DFT results

BaHfWO₆ [#62]
functional: r2SCAN meta-GGA
formation enthalpy: -3.12 eV/atom

GaBr [#12]
functional: r2SCAN+rVV10
formation enthalpy: -0.60 eV/atom

Ca₂Au₅Si₂ [#123]
functional: r2SCAN meta-GGA
DOS at the Fermi level: 0.29 per eV per atom

CrBO₃ [#167]
functional: r2SCAN+U
E_above_hull: 0.0 meV atom⁻¹
density: 4.24 g/cc

YCr2SiP [I4mm]
functional: HSE06 hybrid DFT
remark: not the ground state; doubtful
minimum optical phonon frequency ω_min at the Γ point (imaginary modes negative): 154.5 cm⁻¹

BaMg2Sn2O7 [I4/mmm]
functional: r2SCAN meta-GGA
basal-plane hole effective mass: 1.0 m_0

KBiCu₂F₈ [#97]
functional: r2SCAN meta-GGA
basal-plane hole effective mass: 6.2 m_0

Ni₂RhTe₆ [#162]
functional: r2SCAN+rVV10
hyperbolic bandwidth: 0.00 eV
interband ε_2 averaged over 800–2500 nm: 35

SrCaHf₂O₆ [#44]
functional: r2SCAN meta-GGA
unit-cell parameter a: 5.761 Å
b-axis length: 8.043 Å
unit cell dimension c: 5.728 Å
density: 7.265 g/cc
average nearest-neighbor distance: 2.141 Å

La₄AsTe₇ [#115]
functional: r2SCAN meta-GGA
average DOS within approximately ±0.4 eV of the Fermi level: 0.178 states/eV per atom
VRH shear modulus G: 29.54 GPa
aggregate Young's modulus Y (VRH): 75.74 GPa
C11: 96.95 GPa
C12: 52.51 GPa
C13: 32.06 GPa

Sr₂Pt₄Sb₃As [#115]
functional: r2SCAN meta-GGA
unscreened Drude plasma frequency ħω_p: 4.10 eV
minimum Drude plasma frequency over polarization directions: 2.69 eV
lowest bulk plasmon energy: 14.07 eV
plasmonic quality factor −ε_1/ε_2 at 633 nm: 0.30
solar absorptance at zero transmittance: 42 %
T_vis of a 10 nm film: 40 %

Zr₂Pd₂P₃ [#12]
functional: r2SCAN meta-GGA
elastic modulus c44: 89.7 GPa
elastic modulus c55: 82.5 GPa
elastic modulus c66: 59.0 GPa
elastic modulus c15: -18.2 GPa
elastic modulus c25: 1.9 GPa
elastic modulus c35: -28.5 GPa

Ba₂Pd₇Al₁₂ [#174]
functional: r2SCAN meta-GGA
volume-normalised absorption cross-section of a small spherical particle in water over 400–700 nm: 17 μm²/μm³
volume-normalised absorption cross-section of a small spherical particle in water over 700–1350 nm: 4.8 μm²/μm³

Cu₂AgZn [#63]
functional: r2SCAN meta-GGA
intensity reflection coefficient at 450 nm: 63 %
intensity reflection coefficient at 550 nm: 81 %
intensity reflection coefficient at 633 nm: 89 %
intensity reflection coefficient at 650 nm: 89 %

Pd₃TeS₃Se₂ [#8], in the Pt₃TeS₃Se₂ lattice
functional: HSE06+D3(BJ)
average DOS within approximately ±0.2 eV of the Fermi level: 0.285 states/eV per atom

TaPd6Au5 [Cmmm]
functional: r2SCAN meta-GGA
Re(ε) at 633 nm: -2.0
dielectric loss factor ε″ at 633 nm wavelength: 32

CoGa3 [P42/mnm]
functional: vdW-DF2
formation enthalpy: -0.09 eV/atom
observed: formation enthalpy = -118 kJ/mol (by high-temperature direct synthesis calorimetry)

Ti₂NSb [#160]
functional: DFT-LDA
formation enthalpy: -1.31 eV/atom

BaAg₂SiSe₄ [#23]
functional: r2SCAN+rVV10 shifted to the HSE06 gap
refractive index along the a axis at 589 nm: 2.86
refractive index at 589 nm for light polarized along b: 2.82
refractive index along the c axis at 589 nm: 2.63

BaB₅O₇F₃ [#36]
functional: r2SCAN meta-GGA
E_above_hull: 2 meV atom⁻¹
cohesion energy: 6.41 eV/atom
density: 3.15 g/cc

Hg₃SeTe₂ [#119], -2.25% strain along [100], no Poisson relaxation
functional: BEEF-vdW
remark: without LO-TO splitting
highest optical phonon frequency at Γ: 137 cm⁻¹

Pd₆S [#163]
functional: r2SCAN meta-GGA
Re(ε) at 633 nm: -5.2
dielectric loss factor ε″ at 633 nm wavelength: 21

HfFe4Pd [F-43m]
functional: HSE06 hybrid DFT
volume per atom: 14.3 Å^3/atom

Ni₈Ru [#139]
functional: r2SCAN with spin–orbit coupling
magnetization due to electron spin: 0.92 T